Calculated properties

Within r²SCAN, stannite Cu2HgGeS4 (I-42m) is found to have a V/N of 19.9 Å³ per atom. As measured, it has a volume of 19.84 Å³/atom (diffraction).
Al4MgTe7 (P1) was studied in HSEsol, where its net magnetic moment μ equals 0.00 μB per atom.
CeAg2K3Br9 (P-3m1) was studied in r2SCAN+rVV10, where its conduction-band density-of-states effective mass equals 28 m₀, its effective density of states in the conduction band at room temperature equals 3.7e+21 cm^-3, its energy separation between the two lowest conduction bands equals 0.21 eV, its hole effective mass equals 2.9 m₀, its hole DOS effective mass equals 5.5 m₀ and its valence-band effective DOS at room temperature equals 3.3e+20 cm^-3.
Within r²SCAN, NiMoGe (Pnma) is found to have an unscreened free-electron (Drude) plasma energy of 2.02 eV, a lowest unscreened intraband plasma energy over electric-field directions of 1.59 eV, a lowest plasmon frequency of 21.41 eV, a solar absorptance at zero transmittance of 44 %, a T_lum (film thickness 10 nm) of 20 % and a spectral extent of optical hyperbolicity of 0.00 eV.
sodium orthothiostannate (Na4SnS4) (P-421c) was studied in r²SCAN, where its average Bader volume of Na equals 10.2 Å³, its average Bader volume of Sn equals 18.3 Å³ and its average Bader volume of S equals 38.6 Å³.
Within r²SCAN, SnPt2Ba (Pnma) is found to have a Ba 5d partial density of states at the Fermi level per eV per Ba atom of 0.41, a Pt 5d partial density of states at the Fermi level per eV per Pt atom of 0.26, a Sn 5s partial density of states at the Fermi level per eV per Sn atom of 0.067 and a Sn 5p partial density of states at the Fermi level per eV per Sn atom of 0.61.
CoBa2F6 (Cmce) was studied in r2SCAN+U, where its formation energy from the elements equals -3.56 eV/atom.
Na4Ga3Si3O12Br (P-43n) (at 600 K) was studied in r²SCAN, where its frequency at which the normalised accumulated lattice thermal conductivity reaches 50% equals 34 cm^-1 and its frequency at which the normalised accumulated lattice thermal conductivity reaches 90% equals 89 cm^-1.
Within r2SCAN+rVV10, C16H6O10Ti2 (I4122) is found to have a distance to the convex hull of 183 meV/atom, a cohesive energy of 6.05 eV/atom and a density ρ of 1.11 g cm⁻³.
Within HSE12s, a (100)-oriented surface of NbZrN (P4/nmm) (9.9 Å film) is found to have a computed band gap of 0.00 eV.
Within r2SCAN+rVV10, Cu3NbS4(110) (P-43m)/ZnS(110) (F-43m) is found to have a shortest interatomic distance across the interface of 2.19 Å.
Al4NiYGe2 (R-3m) was studied in r²SCAN, where its Y 4d partial density of states at the Fermi level per eV per Y atom equals 0.13, its Ni 3d partial density of states at the Fermi level per eV per Ni atom equals 0.13, its Al 3p partial density of states at the Fermi level per eV per Al atom equals 0.12, its Ge 4s partial density of states at the Fermi level per eV per Ge atom equals 0.005 and its Ge 4p partial density of states at the Fermi level per eV per Ge atom equals 0.15.
MoCo2Al (Fm-3m) (spins up-down-up-down) was studied in LDA (remark: doubtful), where its electronic DOS in a window of about ±0.4 eV centered on the Fermi energy equals 1.272 states/eV per atom and its energy relative to the state initialized with parallel spins equals 25.19 meV per Co atom.
Within r²SCAN, CsNdO2 (R-3m) (at 4 GPa) is found to have a V/N of 19.1 Å³ per atom. Measurements on CsNdO2 (P63/mmc) at ambient pressure find a volume of 20.03 Å³/atom (diffraction).
Au4Mg3Y (P4/mmm) was studied in r²SCAN, where its Y 4d partial density of states at the Fermi level per eV per Y atom equals 0.98 and its Au 5d partial density of states at the Fermi level per eV per Au atom equals 0.063.
Within r2SCAN+rVV10, C14H28N2O6 (P-1) is found to have an average C Bader charge of 0.47 e, an average H Bader charge of 0.11 e, an average O Bader charge of -1.23 e and an average N Bader charge of -1.17 e.
TaCaBa2O6 (C2/m) (+1% biaxial strain in the (001) plane) was studied in r²SCAN, where its V/N equals 15.6 Å³ per atom.
Within r2SCAN+rVV10, a sheet of germanous oxide (GeO) (Pca21) (2 layers) is found to have a cleavage energy Ecl of 0.36 J m-2.
TaZn2Al (P4/mmm) was studied in PBEsol, where its lowest zone-center optical phonon frequency (negative if imaginary) equals 145.5 cm^-1.
amorphous Co61B25Hf9Fe5 was studied in r²SCAN (remark: a learned potential made the glass), where its density ρ equals 9.220 g cm⁻³ and its formation energy per atom (E_form) equals -0.087 eV/atom.
Sr5C4S (Cm) was studied in r²SCAN, where its shortest C–C distance equals 1.27 Å, its shortest Sr–C distance equals 2.65 Å and its shortest Sr–S distance equals 2.88 Å.
Ba2Sr3LaCa6 (I4mm) was studied in optB88-vdW, where its formation energy from the elements equals 0.02 eV/atom.
1T-TaTe2 (P-3m1) was studied in rVV10, where its V/N equals 28.2 Å³ per atom. As measured, TaTe2 (C2/m) has a volume of 26.32 Å³/atom (diffraction).
Within PET-OMat-S (machine-learned potential), CrNb5 (Cmmm) is found to have a V/N of 17.2 Å³ per atom.